First-principles data

Crystal	Symmetry	System	Method	Remark	Result
CaSc2Pd4Ge4	Immm	-	r2SCAN	metallic, and in good metals electrons carry most of the heat	bulk-to-shear modulus ratio 1.91; speed of longitudinal sound waves 5.34 km s⁻¹; transverse acoustic velocity 2.97 km s⁻¹; average elastic wave velocity v_m 3.30 km s⁻¹; Debye temperature T_D 378 K; minimum lattice thermal conductivity 0.93 W/mK
NbWTe4	Cm	-	r²SCAN+rVV10	-	formation enthalpy -0.3 eV per atom
RuCuAl₂	P4/mmm	-	r2SCAN	-	reflectance at 450 nm 41 %; reflectance at 550 nm 49 %; reflectance at 633 nm 57 %; reflectance at 650 nm 56 %
Sc₂Mo₄Si₅	Ibam	-	r2SCAN	-	worst-axis resistivity scaling figure of merit ρ_0 × λ 51.3 ×10⁻¹⁶ Ω m²
CaRuRhP₂	I4̄m2	-	r2SCAN	-	bare plasma frequency ω_pl 3.86 eV; Fermi velocity v_F (rms) 5.04 ×10⁵ m/s; ρ·λ 17.9 ×10⁻¹⁶ Ω m²; minimum plasma energy ħω_p 3.61 eV; maximum plasma frequency 4.32 eV; resistivity × MFP along the best axis 15.6 ×10⁻¹⁶ Ω m²
ZnSO₄	F4̄3m	-	a hybrid's calculation of manganese's light (HSE06 ΔSCF on r²SCAN+U's structure, scaled to measurement)	-	Mn²⁺ photoluminescence (PL) energy 2.58 eV
SrBi₄Fe₄TiO₁₅	Cm	-	r²SCAN+U	-	minimum Ti–O interatomic distance 1.77 Å; minimum Fe–O interatomic distance 1.85 Å; minimum Bi–O interatomic distance 2.17 Å; minimum Sr–O interatomic distance 2.52 Å
Tl₅I₂Cl₃	C2/m	-	r²SCAN+rVV10	-	formation enthalpy -1.0 eV per atom
MgMnGa₂O₆	R3	evaluated at temperature T = 300 K	r²SCAN+U	-	upper cut-off frequency enclosing 50% of the integrated spectral thermal conductivity κ(ω) 82 cm⁻¹; upper cut-off frequency enclosing 90% of the integrated spectral thermal conductivity κ(ω) 156 cm⁻¹
Bi₂GeO₅	Cmc2₁	-	r2SCAN	-	m_e* along c 0.41 mₑ; electron effective mass m_e* along the b direction 0.44 mₑ; electron effective mass along the a axis 1.5 mₑ
Sr₂AuIn	P4/mmm	-	r2SCAN	-	formation enthalpy -0.6 eV per atom
MgSc₂Se	R3̄m	-	optB86b-vdW	-	mean atomic volume 23 Å3/atom
gamma-PdCl2	P21/c	electrons	HSE06+SOC	-	Seebeck coefficient at 900 K and a carrier concentration of 1e+18 cm⁻³ -684 uV/K; Seebeck coefficient at 900 K and a carrier concentration of 1e+19 cm⁻³ -486 uV/K; Seebeck coefficient at 900 K and a carrier concentration of 1e+20 cm⁻³ -292 uV/K; Seebeck coefficient at 900 K and a carrier concentration of 1e+21 cm⁻³ -127 uV/K
ZrNbSb	I4/mmm	-	PBEsol	-	density of electronic states g(E) within roughly 0.2 eV on either side of the Fermi level 0.570 states/eV per atom
YHfIrO₆	P3̄1c	-	r2SCAN	-	effective hole mass parallel to the ab plane 3.7 mₑ; m*_h,∥c 7.4 mₑ
Mg₄CuGa₅	I4	-	r2SCAN	metallic, and in good metals electrons carry most of the heat	bulk-to-shear modulus ratio 2.67; speed of longitudinal sound waves 4.28 km s⁻¹; transverse acoustic velocity 2.14 km s⁻¹; average elastic wave velocity v_m 2.40 km s⁻¹; Debye temperature T_D 267 K; minimum lattice thermal conductivity 0.67 W/mK
ZrTiSe₂Te₂	P3m1	-	PBEsol+DMFT	-	maximum long-time d-shell magnetic moment in the paramagnetic phase 0.073 μB; highest instantaneous on-site magnetic moment of the d electrons 1.497 μB; ratio of the quasiparticle effective mass to the band mass 1.098
CaTiF6	Fm-3m	-	PBEsol	-	lowest zone-center optical phonon frequency (negative if imaginary) 19.74 cm⁻¹; average high-frequency dielectric constant 2.150; long-wavelength index of refraction (isotropic average) 1.466; Δn (n_e − n_o) 0.000
BaPdTeO₆	P312	nitrogen on the oxygen site	r²SCAN with HSE06 band edges	-	unpaired electron number in the q = 0 state 1; unpaired electron number in the q = -1 state 0.00
TiTaCu	P4/nmm	-	r2SCAN	-	mean atomic volume 15 Å3/atom
M-type LuTaO₄	-	-	PBEsol	-	electron band mass 1.52 mₑ
Ag₂BiAsO₆	C2	-	HSE06	-	mean atomic volume 14 Å3/atom
C₆H₄BClFIO₂	P1̄	-	r²SCAN+rVV10	-	number of electrons in occupied 2p states per F atom 5.3; centre of gravity of the occupied F 2p states with respect to the top of the valence band -5.55 eV
HgWN₂	P6₃/mmc	-	r2SCAN	-	volumetric mass density 13.18 g/cm³; energy above the lowest-energy combination of other phases 465 meV per atom; cohesive energy E_c 4.39 eV per atom; density of states at the Fermi energy 0.38 per eV per atom